{"compound": "InAlWO6", "space_group": "P-31c", "system": "+2.4% biaxial strain in the (11-20) plane", "method": "MACE-MPA-0+D3(BJ) (machine-learned potential)", "volume [Å³ per atom]": 12}
{"compound": "Mg₂TiPd₃", "space_group": "P4/mmm, tetragonal", "method": "r²SCAN", "volume [Å³ per atom]": 16}
{"compound": "Ge₁₄Si₁₅P₃", "space_group": "P1, triclinic", "method": "r²SCAN", "volume [Å³ per atom]": 21}
{"compound": "2H delafossite copper aluminum oxide", "measured": "volume = 9.99 Å³/atom (diffraction)", "method": "HSE06", "volume [Å³ per atom]": 10}
{"compound": "AlB", "space_group": "R3m, rhombohedral", "method": "HISS", "volume [Å³ per atom]": 11}
{"compound": "NbPtAl", "space_group": "P-62m, hexagonal", "method": "PET-OMAD-S (machine-learned potential)", "volume [Å³ per atom]": 16}
{"compound": "K₃NaSiCN₄", "space_group": "Cm, monoclinic", "method": "GGA-PBEsol", "volume [Å³ per atom]": 19}
{"compound": "Ge₃Si₂C₃", "space_group": "Fmm2, orthorhombic", "method": "GGA-PBEsol", "volume [Å³ per atom]": 13}
{"compound": "zinc-blende cadmium sulfide", "measured": "volume = 24.81 Å³/atom (diffraction)", "method": "AM05", "volume [Å³ per atom]": 25}
{"compound": "AlSi₂As", "space_group": "R3m, rhombohedral", "method": "r²SCAN", "volume [Å³ per atom]": 21}
{"compound": "LaZrPd₂Sb₂", "space_group": "P-3m1, trigonal", "method": "MACE-MPA-0 (machine-learned potential)", "volume [Å³ per atom]": 23}
{"compound": "Ag₃Co", "space_group": "I4/mmm, tetragonal", "method": "r²SCAN", "remark": "not the ground state", "volume [Å³ per atom]": 16}
{"compound": "Fe2HfGe", "space_group": "Fm-3m", "method": "r²SCAN", "volume [Å³ per atom]": 13}
{"compound": "TaPtSi", "space_group": "Pnma", "method": "HSE06", "volume [Å³ per atom]": 15}
{"compound": "KVS3", "space_group": "P21/m", "method": "r2SCAN+rVV10", "volume [Å³ per atom]": 24}
{"compound": "La₂H₂Te₂SeS", "space_group": "Pm, monoclinic", "method": "WC", "volume [Å³ per atom]": 26}
{"compound": "SrCaTe₂", "space_group": "R3m, rhombohedral", "method": "PET-MAD-S 1.6+D3(BJ) (machine-learned potential)", "volume [Å³ per atom]": 35}
{"compound": "aluminum monoselenide (AlSe)", "space_group": "Pnnm, orthorhombic", "method": "r²SCAN", "volume [Å³ per atom]": 27}
{"compound": "MgGa₂Se₃Te", "space_group": "P1, triclinic", "method": "r²SCAN", "volume [Å³ per atom]": 27}
{"compound": "HgZn₅S₅Se", "space_group": "P3m1, trigonal", "system": "uniaxial [0001] strain of -0.8%", "method": "LDA", "volume [Å³ per atom]": 20}
{"compound": "Y₄Ir₃Pd", "space_group": "P4/mmm, tetragonal", "method": "rMS-RPBEl", "volume [Å³ per atom]": 20}
{"compound": "NiPtS₂Cl₂", "space_group": "R-3m, rhombohedral", "method": "r2SCAN+rVV10", "volume [Å³ per atom]": 20}
{"compound": "NaCaBN₂", "space_group": "I-4m2, tetragonal", "method": "HSE06", "volume [Å³ per atom]": 18}
{"compound": "Li₃Tl₃CdI₈", "space_group": "R-3m, rhombohedral", "method": "r2SCAN+rVV10", "volume [Å³ per atom]": 35}